Simulation summary

LiPuF4 (I41/a)
functional: r2SCAN
E(next same-spin CB) − E(lowest CB): 0.18 eV
spacing between the uppermost valence band and the next one of like spin: 0.21 eV

K2Ag4BiAs (Pmm2, #25)
functional: PBEsol
remark: without LO-TO splitting
highest-frequency Γ mode without LO–TO splitting: 182 cm^-1

Al2Se3 (Imm2)
functional: PBEsol on HSE06 bands + SOC
μn (directional avg., T = 300 K): 157.2 cm² V⁻¹ s⁻¹
p-type carrier mobility at 300 K (orientational average): 19.20 cm² V⁻¹ s⁻¹

(110) Ra2PbTeO6 surface (Fm-3m, #225), slab thickness = 6.2 Å
functional: PBEsol
E_surf: 0.52 J/m2

Zr5CS5 (C2/m, #12)
functional: r2SCAN
interband part of Im ε(ω) at a photon energy of 3 eV: 3.7
interband part of Im ε(ω) at a photon energy of 5 eV: 7.8

aluminate sodalite Sr4Al6WO16 (I-43m, #217)
functional: r2SCAN
remark: has imaginary modes
most imaginary phonon frequency: -81 cm^-1
highest phonon frequency ω_max: 999 cm^-1

Ru0.367Al0.633P (F-43m, #216), random solid solution
functional: r2SCAN
formation energy per atom: -0.43 eV per atom

InGaP2(001) (P-4m2) [zincblende (100)]/CuBr(100) (F-43m), lattice match 2
functional: r2SCAN+rVV10 with HSE06 band edges
remark: not checked against measurements
ΔEv (InGaP2 relative to CuBr): -0.26 eV
ΔEc (InGaP2 relative to CuBr): -0.66 eV

hübnerite (MnWO4)
functional: HSE06
max. abs. magnetic moment per Mn atom (within atomic spheres): 4.20 μ_B
expt.: ordered moment = 4.6 μB (for Mn, at a low temperature, by neutron powder diffraction, on a polycrystal)

La6Ti2O5S8 (P2_1/m, #11)
functional: r2SCAN shifted to the HSE06 gap
calculated optical absorption onset relative to Eg: 0.18 eV
energy at which direct absorption first reaches 10 per micrometre: 3.23 eV
direct absorption coefficient at 589 nm: 0.00 per μm
theoretical maximum power conversion efficiency of a 0.5 μm thick solar cell from direct absorption: 9.2 %

LiLaO2 (P4/nmm)
functional: LDA
cell volume per atom: 13.9 Å³/atom

Fe2Co2Sn (R-3m)
functional: PBEsol
near-Fermi-level density of states (DOS, window half-width ≈ 0.2 eV): 0.797 states/eV per atom
spin polarisation of the electronic states near the Fermi level: -51.53 %
maximum local spin moment: 2.558 μ_B
MCA energy (positive for easy-axis anisotropy): 0.071 meV per atom
MAE density (easy axis if positive): 0.907 MJ/m³
orbital moment of the most magnetic element: 0.059 μ_B

Sr10N4SeS3 (P1, #1)
functional: PBEsol
transverse elastic wave velocity in the polycrystal: 2.463 km/s
Debye temperature from elastic constants: 281.0 K

amorphous Te0.36Ge0.35Se0.29
functional: r2SCAN+rVV10
remark: a learned potential made the glass
dens.: 4.929 g/cc
Young's modulus: 20.882 GPa
average coordination number Z: 2.693
bond length (mean): 2.536 Å
energy of formation: -0.057 eV per atom

VTe2 (C2/m, #12), one tellurium and one vanadium atom with their lattice sites swapped, charge: 0
functional: r2SCAN+rVV10
remark: ends as another defect, in which an exchanged atom lies far from the site that it was given
defect formation energy E_form of a closely spaced antisite pair: 3.89 eV

BaIn2O4 (Pnma)
functional: r2SCAN
shear modulus: 63.3 GPa
Young's modulus: 165 GPa
Poisson ratio (ν): 0.30
crystallographic density Dx: 7.20 g/cc
bulk modulus: 139 GPa
universal elastic anisotropy (AU): 0.12